Computed values

| Formula | Symmetry | Case | Functional | Remark | Formation enthalpy [eV atom⁻¹] | observed |
|---|---|---|---|---|---|---|
| Zn3PtIr2Zr3 | P-62m | - | DFT (r2SCAN) | - | -0.8 | - |
| GdReB4 | Pbam | - | DFT (r2SCAN) | - | -0.6 | - |
| UAu2Si2 | P4/nmm | - | DFT-PBEsol | not the ground state | -0.2 | - |
| Ti3Hf2N4 | P-3m1 | - | DFT (r2SCAN) | - | -1.7 | - |
| LuRhO3 | C2/c | no spin | DFT (r2SCAN) | - | -2.4 | LuRhO3 (Pnma): formation enthalpy -1180 kJ/mol (at 298 K, by a solid-electrolyte electrochemical cell) |
| Bi3SbS4Br4 | P1 | - | PET-OMAD-S+D3(BJ) (machine-learned potential) | - | -0.7 | - |
| BaMgO2 | Pnma | - | MS0 | doubtful: it includes the strain energy of another functional's geometry | -2.8 | - |
| Na3N | P6/mmm | - | DFT (r2SCAN) | - | 0.2 | - |